Calculated properties

As measured, K2Ti6O13 (C2/m) has a volume of 12.73 Å³/atom (diffraction). SCAN predicts that jeppeite (potassium hexatitanate) has a volume per atom of 12.6 Å³/atom.
r²SCAN + spin-orbit coupling predicts that PdGeSeS2 [C2/m] (remark: The undoped crystal's own electrons and holes change the coefficient by 10 μV/K or more up to 10¹⁸ per cm³ at 900 K, and the second set's often at heavier doping and lower temperature too. Those values hang on the gap, and on giving electrons and holes the same relaxation time. r2SCAN usually makes a gap too narrow) has an intrinsic thermopower at 600 K of -478 uV/K and an intrinsic thermopower at 900 K of -394 uV/K.